Simulation summary

SrRhN (space group P42/mmc) by r2SCAN → bulk modulus K 107 GPa
MgTlBiCl<sub>6</sub> (space group P312), -1.2% biaxial strain in the (11-20) plane by r2SCAN → frequency of the lowest Γ-point optical mode (negative values denote imaginary frequencies) 22.77 cm-1, one-third of the trace of the high-frequency dielectric tensor 3.305, n<sub>∞</sub> (orientational average) 1.818
LiBaAl<sub>3</sub>N<sub>4</sub> (space group I4<sub>1</sub>/a) by PBEsol ΔSCF, scaled to measurement → estimated position of the lowest-energy 4f–5d absorption of trivalent cerium 2.44 eV
Ni2Te3 (space group R-3c) by r2SCAN → ρ × λ (worst axis) 16.4 ×10⁻¹⁶ Ω m²
Mo<sub>2</sub>SiP (space group P4mm) by HSE06 → electronic density of states near the Fermi level (within about 0.2 eV) 0.298 states/eV per atom, mean Fermi velocity ⟨v<sub>F</sub>⟩ 5.848 10⁵ m/s
FeGe<sub>2</sub> (iron digermanide) (space group P4/mmm), double counting: fixed, bands: pbesol, kelvin: 600 by PBEsol+DMFT at 600 K with a fixed double counting → magnetic-ion character at the poorer band edge in DMFT, set to 0 if gapless or if a wide band determines the gap 0.00 %
Na2MgSiSe4 (space group I-42m) by PBEsol → elastic tensor component C<sub>13</sub> 14.78 GPa, elastic tensor component C<sub>33</sub> 90.38 GPa, elastic tensor component C<sub>44</sub> 10.55 GPa, ν<sub>H</sub> 0.310, aggregate compressional wave velocity V<sub>P</sub> 3.559 km s⁻¹, transverse wave speed c<sub>T</sub> in a polycrystalline solid 1.868 km s⁻¹
Ti<sub>3</sub>Ga<sub>2</sub>N<sub>2</sub> (space group P-3m1), (0001) slab, sites: 2 by the study of adsorption in the RPA (on RPBE's orbitals and structures) → energy of on-top CO relative to the most favourable alternative site in the random-phase approximation -0.09 eV
In<sub>6</sub>TeO<sub>12</sub> (space group R-3) by r2SCAN → r2SCAN high-frequency relative permittivity 4.29
NaCaSb (space group F-43m) by PBEsol → formation energy per atom -0.76 eV per atom
MgTi11O20 (space group Cm) by r²SCAN+U → maximum on-site magnetic moment 0.66 Bohr magnetons, magnetization 0.00 T, FM stabilisation energy against the most favourable competing order -2 meV per magnetic atom
Ba<sub>2</sub>NiAuN (space group P4/mmm) by r2SCAN → formation energy per atom -0.64 eV per atom
MgBe<sub>2</sub>N<sub>2</sub> (space group P-3m1), free carriers (electrons) by r²SCAN + SOC → absolute Seebeck coefficient S(T = 600 K) at doping level N = 1e+18 cm⁻³ -653 μV K⁻¹, absolute Seebeck coefficient S(T = 600 K) at doping level N = 1e+19 cm⁻³ -455 μV K⁻¹, absolute Seebeck coefficient S(T = 600 K) at doping level N = 1e+20 cm⁻³ -259 μV K⁻¹, absolute Seebeck coefficient S(T = 600 K) at doping level N = 1e+21 cm⁻³ -87 μV K⁻¹
CuAlSnSe4 (space group I-4), +2% biaxial strain in the (001) plane by r2SCAN → elastic strain energy 3.090 meV atom⁻¹, mean biaxial stress (tension positive) 0.948 GPa
MgAu<sub>3</sub>Zn<sub>2</sub> (space group P4/mmm) by r2SCAN → absorption cross section per particle volume (C<sub>abs</sub>/V) for a small sphere immersed in water, 400 to 700 nm 9.6 μm²/μm³, absorption cross section per particle volume (C<sub>abs</sub>/V) for a small sphere immersed in water, 700 to 1350 nm 2.5 μm²/μm³
TaCoGe (space group Pnma) by HSE06 + SOC → n<sub>i</sub> at 300 K 6.6e+20 cm⁻³, n<sub>i</sub> at 600 K 7.8e+20 cm⁻³, n<sub>i</sub> at 900 K 9.6e+20 cm⁻³